Calculated properties

zinc-blende ZnSe (F-43m) by PBEsol => V/N 22.4 A^3/atom [experiment: volume = 22.55 Å³/atom (diffraction)]
NaAsCO (No. 160) by PBEsol => V/N 29.8 A^3/atom